First-principles data

NiAs-type ScTe, +2.4% strain along the [0001] axis, no transverse cell relaxation by MACE-MPA-0 (machine-learned potential) → softest optical mode frequency at q = 0 (negative if unstable) 103.1 cm^-1
ordered MoSb0.5P0.5 [P-6m2] by DFT (r2SCAN) → softest optical mode frequency at q = 0 (negative if unstable) 166.8 cm^-1, basal-plane resistivity due to electron-phonon scattering at 300 K 28.31 micro-ohm cm, phonon-limited resistivity along the c axis at 300 K 16.63 micro-ohm cm, λ 0.426, electron mean free path at 300 K 4.948 nm
NiSi3P4 [I-42m] by DFT (PBEsol) → softest optical mode frequency at q = 0 (negative if unstable) 129.6 cm^-1, lattice thermal conductivity at 300 K, averaged over x, y and z 35.95 W/m-K, κph(300 K) perpendicular to the c axis 37.05 W/m-K, c-axis lattice thermal conductivity at 300 K 33.73 W/m-K, mean phonon thermal conductivity κph at 300 K, excluding phonon-isotope scattering 37.18 W/m-K [experiment: thermal conductivity = 10 W/(m K) (polycrystal, 300 K, PPMS thermal transport option)]
Li2CoRhO4 [C2/m] by PET-OMat-S (machine-learned potential) → softest optical mode frequency at q = 0 (negative if unstable) 173.6 cm^-1
RhPtAl2 [P4/mmm] by PET-OMat-S (machine-learned potential) → softest optical mode frequency at q = 0 (negative if unstable) 96.66 cm^-1
TlInS2-III [P63/mmc] by DFT (PBEsol) → softest optical mode frequency at q = 0 (negative if unstable) 35.11 cm^-1, lattice thermal conductivity at 300 K, averaged over x, y and z 1.377 W/m-K, κph(300 K) perpendicular to the c axis 1.494 W/m-K, mean phonon thermal conductivity κph at 300 K, excluding phonon-isotope scattering 1.378 W/m-K
NiCuAl [P3m1] by MACE-MPA-0 (machine-learned potential) → softest optical mode frequency at q = 0 (negative if unstable) 107.0 cm^-1
hcp Hf, [1-100]–[11-20] shear strain: +6.75% by DFT (PBEsol) → softest optical mode frequency at q = 0 (negative if unstable) 74.74 cm^-1, λ 0.813, electron mean free path at 300 K 3.440 nm [experiment: unstrained Hf (P63/mmc): electron–phonon coupling constant = 0.34 (by McMillan's formula)]